## RhMoVTi (No. 216)
DFT-r2SCAN results
E_form: -0.4 eV per atom

## In2NiAg (No. 187)
DFT-PBEsol results
E_form: 0.0 eV per atom

## non-crystalline MgO/Sc2O3-doped SiO2 (10.8 mol% MgO and 7.5 mol% Sc2O3)
a learned potential results
ρ: 2.421 g/cc
number density: 69.53 atoms/nm³
mean cation co-ordination number: 4.227

## In4BiLiS8 (No. 160)
DFT-r2SCAN results
m*_DOS (electrons): 0.17 m_e
electron effective density of states (Nc) at 300 K: 1.8e+18 per cm³
energy separation to the next conduction band: 1.02 eV
hole effective mass mp*: 1.2 m_e
hole density-of-states effective mass: 5.4 m_e
hole effective density of states (Nv) at 300 K: 3.1e+20 per cm³

## Ga3Rh4Hf (No. 123)
DFT-r2SCAN results
elastic tensor component C11: 295 GPa
elastic tensor component C12: 150 GPa
elastic tensor component C13: 183 GPa
elastic tensor component C33: 252 GPa
elastic tensor component C44: 81.4 GPa
elastic tensor component C66: 116 GPa

## magnesium metasilicate (MgSiO3) (No. 61)
DFT-r2SCAN results
αe: 1.91
electron polaron binding energy Ep: 167 meV
electron effective mass including polaronic renormalisation: 0.64 m_e
Fröhlich polaron coupling constant for holes: 9.75
effective longitudinal optical phonon frequency: 85 meV

## ZrS3 (Cmcm)
r²SCAN+rVV10 results
intralayer electron effective mass: 0.58 m_e
m*_DOS (electrons): 1.1 m_e
electron effective density of states (Nc) at 300 K: 2.8e+19 per cm³
energy separation to the next conduction band: 0.40 eV
hole effective mass mp*: 2.0 m_e
in-plane mh*: 1.4 m_e
lab value: ZrS3 (P21/m): hole mass 0.87 m_e (along b, nano-ARPES)

## V5CoO12 (No. 1)
r²SCAN+U results
mean on-site interatomic force constant (IFC) for Co: 142 N/m
mean on-site interatomic force constant (IFC) for V: 601 N/m
mean on-site interatomic force constant (IFC) for O: 227 N/m